Calculated properties

r2SCAN run on zircon-type LuVO4 [#141], ε_[110] = -1%, uniaxial finished: lattice constant a = 7.025 Å, lattice constant c = 6.235 Å, density = 6.260 g/cm³, mean distance to the nearest neighbour = 1.800 Å, shortest distance from V to its first shell of neighbours = 1.710 Å, longest distance from V to its first shell of neighbours = 1.710 Å [observed: LuVO4 (zircon-type, I41/amd): density 6.266 g/cm³ (single crystal, 296 K, X-ray density, single-crystal X-ray diffraction); unstrained LuVO4 (zircon type, I41/amd): a = 7.024, c = 6.232 Å]
r2SCAN run on Rb2Ag2HfTe4 [C2/m], +1% biaxial strain in the (001) plane finished: lattice constant a = 16.60 Å, lattice constant b = 4.410 Å, lattice constant c = 8.557 Å, density = 6.095 g/cm³, mean distance to the nearest neighbour = 3.041 Å, shortest distance from Hf to its first shell of neighbours = 2.926 Å
r2SCAN run on K2ZnO2 [#72] finished: lattice constant a = 5.953 Å, lattice constant b = 10.44 Å, lattice constant c = 5.373 Å
r2SCAN run on Mg3HfPd4 [#139] finished: lattice constant a = 4.546 Å, lattice constant c = 12.68 Å
r2SCAN run on LaPdAl11 [#12] finished: lattice constant a = 5.220 Å, lattice constant b = 12.78 Å, lattice constant c = 7.197 Å
r2SCAN run on V5B6 [Cmmm], -1.2% biaxial strain in the (001) plane finished: lattice constant a = 2.931 Å, lattice constant b = 20.89 Å, lattice constant c = 3.054 Å, density = 5.675 g/cm³, mean distance to the nearest neighbour = 1.960 Å, shortest distance from V to its first shell of neighbours = 2.198 Å [observed: V5B6 (Cmmm): a = 2.974 Å (quoted experiment, on the paper's own axes)]
r2SCAN run on post-perovskite MgGeO3 [Cmcm], +2% biaxial strain in the (100) plane finished: lattice constant a = 2.799 Å, lattice constant b = 9.522 Å, lattice constant c = 7.070 Å, density = 5.108 g/cm³, mean distance to the nearest neighbour = 1.943 Å, shortest distance from Ge to its first shell of neighbours = 1.913 Å [observed: unstrained MgGeO3 (ilmenite, R-3): density 4.97 g/cm³]
r2SCAN run on CaWO4 [C2/c], Ti substituting for W, 1 in 4 finished: lattice constant a = 7.322 Å, lattice constant b = 11.26 Å, lattice constant c = 5.154 Å, mean distance from the doped site to its 4 nearest neighbours = 1.845 Å, change in volume per atom = -1.040 %